Formula	Symmetry	Functional	r2SCAN isobaric heat capacity at 300 K [J/(mol K)]	experiment
RhCu8	No. 139	r2SCAN, quasi-harmonic to first order, at constant pressure, with the electrons' part, if any	219.6	-
BCN	No. 10	r2SCAN, quasi-harmonic to first order, at constant pressure, with the electrons' part, if any	24.9	-
scheelite-type CaSeO4	-	r2SCAN+rVV10, quasi-harmonic to first order, at constant pressure, with the electrons' part, if any	111.0	-
FeCo7	No. 229	r2SCAN, quasi-harmonic to first order, at constant pressure, with the electrons' part, if any	189.6	-
MgTa2N3	No. 193	r2SCAN, quasi-harmonic to first order, at constant pressure, with the electrons' part, if any	108.6	-
ZrO2	No. 137	r2SCAN, quasi-harmonic to first order, at constant pressure, with the electrons' part, if any	57.9	heat capacity 51.6 J/(mol K) (tetragonal, ceramic, 298 K)
CuB2O4	I-42d	r2SCAN, quasi-harmonic to first order, at constant pressure, with the electrons' part, if any	93.1	-
VSiO3	No. 15	r2SCAN, quasi-harmonic to first order, at constant pressure, with the electrons' part, if any	83.0	-
zinc-blende CdS	F-43m	r2SCAN, quasi-harmonic to first order, at constant pressure, with the electrons' part, if any	46.4	CdS (P63mc): heat capacity 47.38 J/(mol K) (300 K, handbook value)
D023-ZrGa3	No. 139	r2SCAN, quasi-harmonic to first order, at constant pressure, with the electrons' part, if any	98.0	-
In4SbAs3	P-43m	r2SCAN+rVV10, quasi-harmonic to first order, at constant pressure, with the electrons' part, if any	191.2	-
Y2GeS	No. 141	r2SCAN, quasi-harmonic to first order, at constant pressure, with the electrons' part, if any	95.6	-
beta-HfB2O5	-	r2SCAN, quasi-harmonic to first order, at constant pressure, with the electrons' part, if any	110.4	-
Mg4P6N12Te	No. 217	r2SCAN, quasi-harmonic to first order, at constant pressure, with the electrons' part, if any	340	-
β-LuBO3	-	r2SCAN, quasi-harmonic to first order, at constant pressure, with the electrons' part, if any	81.5	-
zinc-blende AlP	-	r2SCAN, quasi-harmonic to first order, at constant pressure, with the electrons' part, if any	41.0	heat capacity 42.2 J/(mol K) (300 K)
CuSb	No. 194	r2SCAN+rVV10, quasi-harmonic to first order, at constant pressure, with the electrons' part, if any	50.4	-
Ti2SnC MAX phase	-	r2SCAN, quasi-harmonic to first order, at constant pressure, with the electrons' part, if any	83.6	-
G-phase Zr6Co16Ge7	-	r2SCAN, quasi-harmonic to first order, at constant pressure, with the electrons' part, if any	687	-
ScAlCO	No. 186	r2SCAN, quasi-harmonic to first order, at constant pressure, with the electrons' part, if any	72.0	-
Fe3Al	Fm-3m	r2SCAN, quasi-harmonic to first order, at constant pressure, with the electrons' part, if any	94.4	-
NaC4	No. 71	r2SCAN+rVV10, quasi-harmonic to first order, at constant pressure, with the electrons' part, if any	63.0	-
Pd2Si	No. 189	r2SCAN, quasi-harmonic to first order, at constant pressure, with the electrons' part, if any	72.3	-
Heusler Co2FeGa	-	r2SCAN, quasi-harmonic to first order, at constant pressure, with the electrons' part, if any	93.6	-
KLiZnO2	No. 12	r2SCAN, quasi-harmonic to first order, at constant pressure, with the electrons' part, if any	104.5	-
La4CoNi	P21/m	r2SCAN, quasi-harmonic to first order, at constant pressure, with the electrons' part, if any	151.8	-
Pd16Se7	I-43m	r2SCAN, quasi-harmonic to first order, at constant pressure, with the electrons' part, if any	570	-
Li4GeO4	No. 63	r2SCAN, quasi-harmonic to first order, at constant pressure, with the electrons' part, if any	162.0	-
Ti5InSb2	No. 140	r2SCAN, quasi-harmonic to first order, at constant pressure, with the electrons' part, if any	194.4	-
K2NiF4-type Ba2SnO4	-	r2SCAN, quasi-harmonic to first order, at constant pressure, with the electrons' part, if any	151.2	-
barium tetragermanate-type BaSi4O9	No. 150	r2SCAN, quasi-harmonic to first order, at constant pressure, with the electrons' part, if any	217	-
GdNi3Al9	No. 155	r2SCAN, quasi-harmonic to first order, at constant pressure, with the electrons' part, if any	291	-